The measured ionization energy of Br is 11.81 eV.

Tables give the ionization energy of Kr as 14.00 eV.

The ionization energy of the Rb atom is 4.18 eV.

For Sr, the ionization energy is 5.69 eV.

In the gas phase, Y has an ionization energy of 6.22 eV as a free atom.

The ionization energy of Zr is 6.63 eV.